Simulation summary

Ba2Ag5Zn5 (space group No. 38) by r2SCAN → bulk resistivity times mean free path along the axis where the product is largest 25.2 ×10⁻¹⁶ Ω m²
La8Au2Si (space group No. 12) by r2SCAN → second-order elastic constant C44 20.8 GPa, second-order elastic constant C55 11.1 GPa, second-order elastic constant C66 17.9 GPa, second-order elastic constant C15 -1.3 GPa, second-order elastic constant C25 -3.9 GPa, second-order elastic constant C35 -0.4 GPa
La3MnCo8 (space group No. 160) by r2SCAN → mean Bader atomic volume of lanthanum 19.4 Å3, mean Bader atomic volume of manganese 14.3 Å3, mean Bader atomic volume of cobalt 14.7 Å3
BaLa2S4 (space group No. 122) by r²SCAN+SOC → valence-band spin splitting Δ_v 0.00 meV, CB spin splitting 0.00 meV
Pd5SnTe2, sheet by HSE06 → workfunction 4.6 eV
a-Si0.5Hf0.27Al0.23O0.75N0.75 by r²SCAN+rVV10 (remark: a learned potential made the glass) → phonon heat capacity C_v(500 K) in the harmonic approximation 0.560 J g⁻¹ K⁻¹, phonon heat capacity C_v(600 K) in the harmonic approximation 0.592 J g⁻¹ K⁻¹
Zn2NBr (space group No. 33) by r2SCAN → CBM effective mass 0.24 mₑ
LuAlB2O6 (space group No. 148) by HSE06+BSE (remark: doubtful) → exciton binding energy (lowest direct state) 2.481 eV, lowest optically allowed excitonic transition energy 5.564 eV, real part of the complex refractive index at 589 nm with excitonic effects 1.875
AgInTe2(110)/InGaSb2(112) [zincblende (110)] interface, coincidence cell 2 by r²SCAN+rVV10 with HSE06 band edges (remark: not checked against measurements) → band offset VBM(AgInTe2) − VBM(InGaSb2) -0.55 eV, band offset CBM(AgInTe2) − CBM(InGaSb2) 0.14 eV
Ti2AlN (space group P63/mmc), (0001) surface, ending in Al over Ti by r2SCAN → workfunction 4.0 eV
Eu3Rh (space group Pnma) by r2SCAN → average Bader charge of Eu 0.72 e, average Bader charge of Rh -2.16 e
PrNi (space group No. 63) by OFR2 → formation energy from the elements -0.3 eV/atom; vs experiment: formation enthalpy = -56.2 kJ/mol (by direct synthesis calorimetry)